Simulation summary

DFT-PBEsol run on LaSc3As4 (Pm-3m) finished: average linear CTE at 300 K = 11.64 ×10⁻⁶ K⁻¹, Grüneisen parameter at 300 K = 1.613, constant-pressure heat capacity (Cp) at 300 K = 192.16 J/(mol K), S at 298.15 K = 266.48 J/(mol K)
PET-OMAD-S (machine-learned potential) run on rocksalt LiBr (Fm3̄m) finished: average linear CTE at 300 K = 38.50 ×10⁻⁶ K⁻¹, Grüneisen parameter at 300 K = 1.739, constant-pressure heat capacity (Cp) at 300 K = 49.96 J/(mol K), S at 298.15 K = 72.48 J/(mol K); vs experiment: linear thermal expansion coefficient = 49.8 10⁻⁶/K (293 K), Grüneisen parameter = 1.94 (NaCl structure, from thermal data), heat capacity = 11.69 cal/(mol K) (298 K), standard entropy = 74.1 J/(mol K) (cubic, 298 K)
PBEsol, quasi-harmonic to first order, at constant pressure run on monoclinic ordered Rb₀.₅Na₀.₅BeF₃ (P2₁) finished: Cp at 300 K (PBEsol) = 99.5 J/(mol K)
r²SCAN, harmonic run on tetragonal tantalum nitride (Ta₄N₅) (I4/m) finished: band-edge frequency ratio f_upper/f_lower of the first phononic bandgap calculated with r2SCAN (1 if no gap exists) = 1.61, DFT-r2SCAN zero point energy = 68.9 meV per atom, r2SCAN phonon entropy Sph(298 K) = 181.8 J/(mol K)
PET-OMAD-S (machine-learned potential) run on HfNiSn half-Heusler finished: average linear CTE at 300 K = 8.402 ×10⁻⁶ K⁻¹, Grüneisen parameter at 300 K = 1.465, constant-pressure heat capacity (Cp) at 300 K = 71.70 J/(mol K), S at 298.15 K = 101.79 J/(mol K)
PET-OMAD-S (machine-learned potential) run on hexagonal La₂O₂S finished: lowest zone-centre optic mode frequency (negative when imaginary) = 78.85 cm⁻¹, average linear CTE at 300 K = 8.531 ×10⁻⁶ K⁻¹, basal-plane linear expansion coefficient α⊥ at 300 K = 7.127 ×10⁻⁶ K⁻¹, linear thermal expansivity along c at 300 K = 11.34 ×10⁻⁶ K⁻¹, Grüneisen parameter at 300 K = 1.257, constant-pressure heat capacity (Cp) at 300 K = 114.15 J/(mol K); vs experiment: linear thermal expansion coefficient = 6 10⁻⁶/K (hexagonal, single crystal, along c), linear thermal expansion coefficient = 3 10⁻⁶/K (hexagonal, single crystal, in the basal plane)
a learned potential, quasi-harmonic to first order, at constant pressure, on a structure that the potential relaxed and DFT didn't run on tetragonal magnesium iridium beryllium boride (Mg₂Ir₅BeB₂) (P4/mbm) finished: heat capacity at constant pressure at 300 K by a learned potential = 214 J/(mol K)
DFT-PBEsol run on B2 TaMo finished: average linear CTE at 300 K = 5.593 ×10⁻⁶ K⁻¹, Grüneisen parameter at 300 K = 1.714, constant-pressure heat capacity (Cp) at 300 K = 48.26 J/(mol K), S at 298.15 K = 64.24 J/(mol K)
DFT-PBEsol run on cubic titanium aluminum carbide (Ti₃AlC) (Pm3̄m) finished: lowest zone-centre optic mode frequency (negative when imaginary) = 226.3 cm⁻¹, average linear CTE at 300 K = 6.141 ×10⁻⁶ K⁻¹, Grüneisen parameter at 300 K = 1.243, constant-pressure heat capacity (Cp) at 300 K = 103.90 J/(mol K), S at 298.15 K = 107.90 J/(mol K)
r²SCAN+U, quasi-harmonic to first order, at constant pressure run on trigonal potassium iron oxide (K₂Fe₄O₇) (P3̄1m) finished: CP (r²SCAN+U, T = 300 K) = 264 J/(mol K)
PET-OMAD-S (machine-learned potential) run on tetragonal B1 Ga1 P2 (P4̄m2) finished: lowest zone-centre optic mode frequency (negative when imaginary) = 157.9 cm⁻¹, average linear CTE at 300 K = 4.642 ×10⁻⁶ K⁻¹, basal-plane linear expansion coefficient α⊥ at 300 K = 2.960 ×10⁻⁶ K⁻¹, linear thermal expansivity along c at 300 K = 8.007 ×10⁻⁶ K⁻¹, Grüneisen parameter at 300 K = 0.772, constant-pressure heat capacity (Cp) at 300 K = 77.00 J/(mol K)
PBEsol, harmonic, at constant volume run on tetragonal titanium antimonide (TiSb₂) (I4/mcm), element: Sb finished: harmonic lattice specific heat at 298 K computed with the PBEsol functional = 70.8 J/(mol K)
PBEsol, harmonic run on tetragonal lithium uranium oxide (Li₃UO₄) (I4/mmm) finished: highest phonon frequency calculated with PBEsol = 749 cm⁻¹, PBEsol frequency of the most unstable phonon mode (negative, or 0 if no mode is unstable) = 0 cm⁻¹, lowest non-acoustic phonon frequency at Γ using the PBEsol functional (negative values denote imaginary modes) = 171 cm⁻¹, harmonic lattice specific heat at 298 K computed with the PBEsol functional = 162.4 J/(mol K)
PET-OMAD-S (machine-learned potential) run on wurtzite AlN (P63mc), at 5 GPa finished: S at 298.15 K = 20.64 J/(mol K); vs experiment: AlN (P63mc) at ambient pressure: standard entropy = 20.17 J/(mol K) (298.15 K)
r²SCAN, harmonic run on tetragonal potassium rhodium phosphide (KRh₂P₂) (I4/mmm) finished: band-edge frequency ratio f_upper/f_lower of the first phononic bandgap calculated with r2SCAN (1 if no gap exists) = 1.32, DFT-r2SCAN zero point energy = 39.9 meV per atom, r2SCAN phonon entropy Sph(298 K) = 146.0 J/(mol K)
PBEsol, harmonic run on rhombohedral magnesium titanium hydride (MgTiH₄) (R3̄m) finished: upper bound over lower bound of the lowest phononic bandgap from DFT-PBEsol (taken as 1 without a gap) = 2.08, E_ZPE from PBEsol phonons = 154.6 meV per atom, vibrational contribution to the entropy at T = 298 K from DFT-PBEsol = 55.2 J/(mol K), harmonic lattice specific heat at 298 K computed with the PBEsol functional = 60.0 J/(mol K)
PET-OMAD-S (machine-learned potential) run on trigonal Al1 H1 Si1 Sr1 (P3m1) finished: lowest zone-centre optic mode frequency (negative when imaginary) = 157.6 cm⁻¹, average linear CTE at 300 K = 15.64 ×10⁻⁶ K⁻¹, basal-plane linear expansion coefficient α⊥ at 300 K = 6.051 ×10⁻⁶ K⁻¹, linear thermal expansivity along c at 300 K = 34.83 ×10⁻⁶ K⁻¹, Grüneisen parameter at 300 K = 1.333, constant-pressure heat capacity (Cp) at 300 K = 74.72 J/(mol K)
PBEsol, harmonic run on rhombohedral lanthanum bismuth bromide (La₂BiBr₂) (R3̄m) finished: upper bound over lower bound of the lowest phononic bandgap from DFT-PBEsol (taken as 1 without a gap) = 1, E_ZPE from PBEsol phonons = 17.1 meV per atom, vibrational contribution to the entropy at T = 298 K from DFT-PBEsol = 239.5 J/(mol K)
DFT-PBEsol run on LiNi2Si (Fm-3m) finished: lowest zone-centre optic mode frequency (negative when imaginary) = 201.7 cm⁻¹, average linear CTE at 300 K = 11.82 ×10⁻⁶ K⁻¹, Grüneisen parameter at 300 K = 1.715, constant-pressure heat capacity (Cp) at 300 K = 86.00 J/(mol K), S at 298.15 K = 89.20 J/(mol K)
PBEsol, harmonic run on trigonal lithium yttrium antimonide (Li₃YSb₂) (P3̄m1), element: Sb finished: upper bound over lower bound of the lowest phononic bandgap from DFT-PBEsol (taken as 1 without a gap) = 1.21, E_ZPE from PBEsol phonons = 39.1 meV per atom, vibrational contribution to the entropy at T = 298 K from DFT-PBEsol = 183.6 J/(mol K), mean vibration frequency ⟨ω⟩ of antimony atoms with the PBEsol functional = 103 cm⁻¹, Sb-sublattice mean force constant with the PBEsol functional = 92 N/m, one-dimensional root mean square displacement of antimony atoms at 0 K (PBEsol) = 0.0391 Å
r²SCAN+rVV10, harmonic run on tetragonal intermetallic Zn₃Al (I4/mmm) finished: band-edge frequency ratio f_upper/f_lower of the first phononic bandgap calculated with r2SCAN (1 if no gap exists) = 1.26, DFT-r2SCAN zero point energy = 26.8 meV per atom, r2SCAN phonon entropy Sph(298 K) = 148.8 J/(mol K)
PET-OMAD-S (machine-learned potential) run on RuIr (P-6m2) finished: S at 298.15 K = 60.62 J/(mol K)
DFT-PBEsol run on orthorhombic indium iodide (InI) (Cmcm), P = 1 GPa finished: lowest zone-centre optic mode frequency (negative when imaginary) = 23.37 cm⁻¹, average linear CTE at 300 K = 30.23 ×10⁻⁶ K⁻¹, Grüneisen parameter at 300 K = 1.970, constant-pressure heat capacity (Cp) at 300 K = 52.12 J/(mol K), S at 298.15 K = 112.90 J/(mol K); vs experiment: InI (Cmcm) at ambient pressure: linear thermal expansion coefficient = 21 10⁻⁶/K (along b, 295 K, room-temperature value quoted from Sidorov et al.), heat capacity = 51.9 J/(mol K) (298 K), standard entropy = 124 J/(mol K)
PBEsol, quasi-harmonic to first order, at constant pressure run on TmHg (Pm-3m) finished: Cp at 300 K (PBEsol) = 51.6 J/(mol K)
DFT-PBEsol run on rocksalt BaS finished: average linear CTE at 300 K = 12.89 ×10⁻⁶ K⁻¹, Grüneisen parameter at 300 K = 1.435, constant-pressure heat capacity (Cp) at 300 K = 48.86 J/(mol K), S at 298.15 K = 78.80 J/(mol K); vs experiment: linear thermal expansion coefficient = 12 10⁻⁶/K (cubic, 298 to 1273 K), heat capacity = 49.4 J/(mol K) (298.15 K), standard entropy = 78.2 J/(mol K) (cubic, 298 K)
r²SCAN, harmonic run on cubic Ba2 Ga1 O6 Sb1 (Fm3̄m), element: Sb finished: band-edge frequency ratio f_upper/f_lower of the first phononic bandgap calculated with r2SCAN (1 if no gap exists) = 1.12, DFT-r2SCAN zero point energy = 56.0 meV per atom, r2SCAN phonon entropy Sph(298 K) = 223 J/(mol K), antimony phonon band centre ωav (r2SCAN) = 242 cm⁻¹, Sb-sublattice mean force constant at the r2SCAN level = 532 N/m, square root of the one-axis MSD of antimony atoms at 0 K calculated with the r²SCAN functional = 0.0272 Å
DFT-PBEsol run on hexagonal ordered Si₀.₅Sn₀.₅ (P6̄m2) finished: S at 298.15 K = 31.59 J/(mol K)
DFT-PBEsol run on wurtzite BP (P63mc) finished: average linear CTE at 300 K = 2.628 ×10⁻⁶ K⁻¹, Grüneisen parameter at 300 K = 0.634, constant-pressure heat capacity (Cp) at 300 K = 29.42 J/(mol K), S at 298.15 K = 20.22 J/(mol K); vs experiment: BP (F-43m): linear thermal expansion coefficient = 2.9 10⁻⁶/K (293 K), heat capacity = 29.6 J/(mol K) (300 K); BP (zincblende, F-43m): standard entropy = 26.8 J/(mol K) (298.15 K)
PET-OMAD, anharmonic (SCPH), on a structure that the potential relaxed and DFT didn't run on orthorhombic gold mercury arsenide (Au₂HgAs₂) (Cmcm), temperature: 600 finished: lattice vibrational entropy at T = 600 K (SCPH, ML force field) = 322.0 J/(mol K)
DFT-PBEsol run on O3-NaRhO2 (R-3m) finished: lowest zone-centre optic mode frequency (negative when imaginary) = 175.2 cm⁻¹, average linear CTE at 300 K = 11.10 ×10⁻⁶ K⁻¹, Grüneisen parameter at 300 K = 1.373, constant-pressure heat capacity (Cp) at 300 K = 78.92 J/(mol K), S at 298.15 K = 71.00 J/(mol K)
DFT-PBEsol run on rhombohedral ordered Hg₀.₅Zn₀.₅Se (R3m) finished: lowest zone-centre optic mode frequency (negative when imaginary) = 30.10 cm⁻¹, average linear CTE at 300 K = 5.272 ×10⁻⁶ K⁻¹, Grüneisen parameter at 300 K = 0.569, constant-pressure heat capacity (Cp) at 300 K = 48.16 J/(mol K), S at 298.15 K = 86.38 J/(mol K)
PET-OMAD-S (machine-learned potential) run on tetragonal intermetallic RhCuAl₂ (P4/mmm) finished: lowest zone-centre optic mode frequency (negative when imaginary) = 133.3 cm⁻¹, average linear CTE at 300 K = 14.52 ×10⁻⁶ K⁻¹, Grüneisen parameter at 300 K = 2.306, constant-pressure heat capacity (Cp) at 300 K = 93.32 J/(mol K), S at 298.15 K = 114.16 J/(mol K)